Within mBEEF, Y2LaInO [P4/mmm, no. 123] is found to have a volume of 23.3 Å³/atom. Within HSE06, the (101) CuGaTeS surface [I2_12_12_1, no. 24] (top layer Te, then Ga, from the bulk band edges) is found to have a surface electron affinity χ of 3.97 eV. Pd2CuIn [P4/mmm] was studied in r2SCAN, where its volume equals 15.2 Å³/atom. SnGe7 [P3m1] was studied in PET-MAD-S 1.6 (machine-learned potential), where its directionally averaged lattice thermal conductivity κL at 300 K equals 23.67 W/(m K), its 300 K lattice thermal conductivity (LTC) transverse to the c axis equals 26.38 W/(m K), its κL along the c axis at 300 K equals 18.27 W/(m K) and its mean κ_lat of the monoisotopic crystal at T = 300 K equals 25.82 W/(m K). Experimentally, Ge0.875Sn0.125 (alloy, Fd-3m) has a thermal conductivity of 5.2 W/(m K) (film, 700 nm, 295 K, Raman thermometry).